DFT results

When monoclinic Ir$_5$La$_8$Sr in #12 is calculated with r2SCAN, the density of electronic states at ε$_F$ is 0.75 per eV per atom.
We ran r2SCAN on BaNiIn4 in Pmma and found that its average Bader volume of Ba is 29.3 Å³, its average Bader volume of Ni is 17.1 Å³ and its average Bader volume of In is 26.7 Å³.
We ran r2SCAN with HSE06 band edges on F$_{O}$ in monoclinic CaTa$_2$O$_{21}$P$_6$ in #12 (4i position, fractional coordinates 0.28, 0, 0.46) (remark: further charges may be stable; Its formation energy is below zero at every Fermi level, so either the crystal takes up this defect in bulk, or a competing phase that would limit it isn't listed) and found that its unpaired electron number in the q = +1 state is 0.00 and its unpaired electron number in the q = 0 state is 1.
When RbVSbI6 in P312 is calculated with r2SCAN+U+rVV10, the principal component of the electric field gradient at the iodine site is 31.4 ×10²¹ V/m², the asymmetry parameter of the electric field gradient at I is 0.99, the magnitude of the I quadrupole coupling constant is 523 MHz and the highest nuclear quadrupole resonance frequency of iodine is 139 MHz.
When cubic RuZrTe in #216 is calculated with PBEsol (remark: doubtful), the static dielectric constant is 27.0.
When ZnCo3S4 in P-4m2 is calculated with Boltzmann equation in r2SCAN (remark: without scattering by spins), the lattice thermal conductivity anisotropy ratio κ$_{max}$/κ$_{min}$ at 300 K (BTE, r2SCAN) is 1.17, the lattice thermal conductivity along the least conductive direction at 300 K (BTE, r2SCAN) is 35.96 W/mK and the average lattice thermal conductivity at 300 K (r2SCAN) is 39.9 W/mK.
When monoclinic SnIn$_4$Mg in #15 is calculated with r2SCAN, the CIELAB lightness L* is 95, the CIELAB red-green coordinate a* is 0.00, the CIE b* is 0.00 and the CIE 1976 a,b chroma is 0.00.
When tetragonal MnAg$_2$TlS$_4$ in #121 is calculated with r2SCAN, the modulus of the Mn atomic spin moment with SO coupling is 2.47 μ_B and the net spin moment with SOC is 2.00 μB per formula unit.
We ran r2SCAN on orthorhombic Zn$_3$CuPd in #62 and found that its interband part of Im ε(ω) at a photon energy of 0.5 eV is 82, its interband part of Im ε(ω) at a photon energy of 0.75 eV is 28, its interband part of Im ε(ω) at a photon energy of 1 eV is 24, its interband part of Im ε(ω) at a photon energy of 1.25 eV is 14, its interband part of Im ε(ω) at a photon energy of 1.5 eV is 8.3 and its interband part of Im ε(ω) at a photon energy of 2 eV is 4.8.
We ran r2SCAN+U on CaCoSi4O10 in Ccce (at 300 K) and found that its cubic-to-harmonic force ratio in percent at classical thermal displacements is 14.
We ran r2SCAN on orthorhombic InAu$_3$La$_2$ in #69 and found that its 5s orbital population per In atom (occupied states) is 1.3, its normalized first moment of the occupied In 5s projected density of states about E$_F$ is -5.75 eV, its 5p orbital population per In atom (occupied states) is 2.3 and its normalized first moment of the occupied In 5p projected density of states about E$_F$ is -2.20 eV.
We ran PBEsol+SOC on monoclinic Ni$_2$FeTe$_4$ in #12 ((001) plane strained biaxially by +2%) and found that its DOS within ~0.2 eV of E$_F$ is 0.859 states/eV per atom.
We ran GW (G0W0 from PBE) on tetragonal LiBGeO$_4$ in #82 ((110) plane strained biaxially by +0.5%) and found that its calculated energy band gap is 7.48 eV.
We ran r2SCAN on orthorhombic CuKRbF$_4$ in #63 and found that its net magnetization is 0.10 T and its spin polarization ratio at the Fermi level is -100 %.
When Pt$_{Si}$ in melt-quenched amorphous Si$_4$N$_2$O$_5$ (site average) is calculated with HSE06 (remark: this method missed its lab check in oxides; a learned potential made the glass; HSE06 spreads holes too much in silica; only 3 of 6 sites gave a value), the E$_{vert}$(+1→0) referenced to the valence band maximum is 0.81 eV, the vertical CTL (+1 → 0) depth from the CBM is 4.64 eV, the E$_{vert}$(-1→0) referenced to the valence band maximum is 0.90 eV and the vertical CTL (-1 → 0) depth from the CBM is 4.55 eV.
When Li on Ca's site in Ca3(BO3)2 in R-3c (in the growth that favours it most) is calculated with r2SCAN with HSE06 band edges (remark: further charges may be stable), the E$_{form}$ (E$_F$ at midgap) is -0.34 eV.
When hexagonal CdCaOTe in #186 is calculated with HSE06, the elastic Debye temperature θ$_D$ is 244.2 K.
When cubic Ra$_2$KIO$_6$ in #225 is calculated with r2SCAN, the V/N is 16.7 Å^3/atom.
When Li$_{i}$ in 8H-SiC in #186 (Δμ at the growth limit of lowest defect ΔH$_f$) is calculated with r2SCAN with HSE06 band edges, the E$_f$(q = +1, E$_F$ = E$_{VBM}$) is -0.19 eV.
In experiments on unstrained CoSi2 (Fm-3m), the volume is 12.87 Å³/atom (diffraction). We ran HSE06 on CaF2-type CoSi$_2$ ((001) plane strained biaxially by +1%) and found that its V/N is 12.5 Å^3/atom.
When ScVSbO6 in C2/c is calculated with r2SCAN+U, the ΔH$_f$ is -2.53 eV/atom.
When MgNi2Si2 in I4/mmm is calculated with r2SCAN, the Ni 3d partial density of states at the Fermi level per eV per Ni atom is 0.57 and the Si 3p partial density of states at the Fermi level per eV per Si atom is 0.41.
When monoclinic SnLi$_2$GeSe$_3$S in #8 ((100) plane strained biaxially by -0.8%) is calculated with GLLB-SC, the calculated energy band gap is 2.53 eV.
We ran r2SCAN+U on trigonal IrCrYO$_6$ in #163 (at T = 600 K) and found that its lattice thermal conductivity along the a axis within a single 100 nm grain is 3.2 W/mK, its intragranular κ$_{lat}$ along the b axis (grain size 100 nm) is 3.2 W/mK and its phonon thermal conductivity in the c direction inside one 100 nm grain is 2.6 W/mK.